Computed values

r2SCAN+D4 gives ScSeI [Pmmn] a volume of 31 Å³/atom.
When CuSn (P63/mmc) is measured, the volume is 19.33 Å³/atom (diffraction). PW91 gives NiAs-type CuSn [P63/mmc] a volume of 19 Å³/atom.
revTPSS predicts that δ′-LiAl3 [Pm-3m] has a volume of 16 Å³/atom.
r²SCAN gives TlCu2YP2 [P-3m1] a volume of 20 Å³/atom.
r²SCAN gives CsBa2InPa2O9 [P3m1] a volume of 17 Å³/atom.
MACE-MPA-0 (machine-learned potential) predicts that Ru5W2Ta3 [P2/m] (+1% equibiaxial strain in (001)) has a volume of 16 Å³/atom.
Measurements on Pd3Nb (I4/mmm) find a volume of 14.90 Å³/atom (diffraction). PET-MAD-S 1.6 (machine-learned potential) predicts that D022 Pd3Nb has a volume of 15 Å³/atom.
As measured, PtIn2 (Fm-3m) has a volume of 21.48 Å³/atom (diffraction). r²SCAN predicts that PtIn2 [Fm-3m] has a volume of 22 Å³/atom.
In the lab, RuAl (Pm-3m) at ambient pressure shows a volume of 13.39 Å³/atom (diffraction). r²SCAN predicts that B2 ruthenium monoaluminide (at a pressure of 5 GPa) has a volume of 13 Å³/atom.
rev-vdW-DF2 gives titanium monoaluminide (TiAl) [I41/amd] a volume of 16 Å³/atom.
CHGNet 0.3.0 (machine-learned potential) gives NbTa2O6 [P-3m1] a volume of 11 Å³/atom.
Experiment gives Sc3InN (Pm-3m) a volume of 17.60 Å³/atom (diffraction). r²SCAN predicts that antiperovskite Sc3InN [Pm-3m] has a volume of 18 Å³/atom.
In experiments on MgS (Fm-3m), the volume is 17.61 Å³/atom (diffraction). vdW-DF-cx predicts that B4 magnesium monosulfide has a volume of 23 Å³/atom.
PET-OMAD-S (machine-learned potential) gives Ga2AlSb3 [I-4m2] a volume of 29 Å³/atom.
r²SCAN gives IrRu2 [P-3m1] a volume of 14 Å³/atom.
r²SCAN gives Cu2ScP2 [P-3m1] a volume of 15 Å³/atom.
r²SCAN predicts that CdNaF3 [R-3] has a volume of 14 Å³/atom.
r²SCAN gives Al2LiKTe4 [I-4] a volume of 34 Å³/atom.
PBEsol gives ordered Mg0.5Hg0.5S [P-4m2] (-2% equibiaxial strain in (001)) a volume of 24 Å³/atom.
As measured, ZrN (Fm-3m) has a volume of 11.99 Å³/atom (diffraction). AM05 predicts that cubic zirconium(III) nitride has a volume of 12 Å³/atom.
r2SCAN+rVV10 predicts that Ga2In3RbTe8 [C2/m] has a volume of 33 Å³/atom.
PBE predicts that ordered Cs0.25Na0.75F [Pm-3m] has a volume of 19 Å³/atom.
r²SCAN predicts that TlCsO2 [C2/m] has a volume of 25 Å³/atom.
r²SCAN predicts that NiMnS2 [I-42d] has a volume of 19 Å³/atom.
Measurements on BaB6 (Pm-3m) find a volume of 11.11 Å³/atom (diffraction). r²SCAN gives barium boride (BaB6) [Pm-3m] a volume of 11 Å³/atom.
r²SCAN gives TlNaSe2 [R-3m] a volume of 25 Å³/atom.
When unstrained PtHfSi (Pnma) is measured, the volume is 15.91 Å³/atom (diffraction). PBEsol predicts that PtHfSi [F-43m] (+0.75% equibiaxial strain in (111)) has a volume of 19 Å³/atom.
SevenNet-0 (machine-learned potential) predicts that ZrSiC2 [P-4m2] (remark: doubtful: it relaxed to a cell whose proportions differ from the given one's by over 8%) has a volume of 13 Å³/atom.
LDA predicts that lead metatantalate (PbTa2O6) [P-31m] has a volume of 14 Å³/atom.
PBE gives Al3Cu [P4/mmm] a volume of 15 Å³/atom.
As measured, K (Im-3m) has a volume of 72.23 Å³/atom (78 K, diffraction). PBEsol gives body-centered cubic elemental potassium (remark: doubtful) a volume of 71 Å³/atom.
In experiments on unstrained PbS (Fm-3m), the volume is 25.98 Å³/atom (200 K, diffraction). PET-OMAD-S (machine-learned potential) predicts that galena (lead sulphide) (+3% equibiaxial strain in (001)) has a volume of 27 Å³/atom.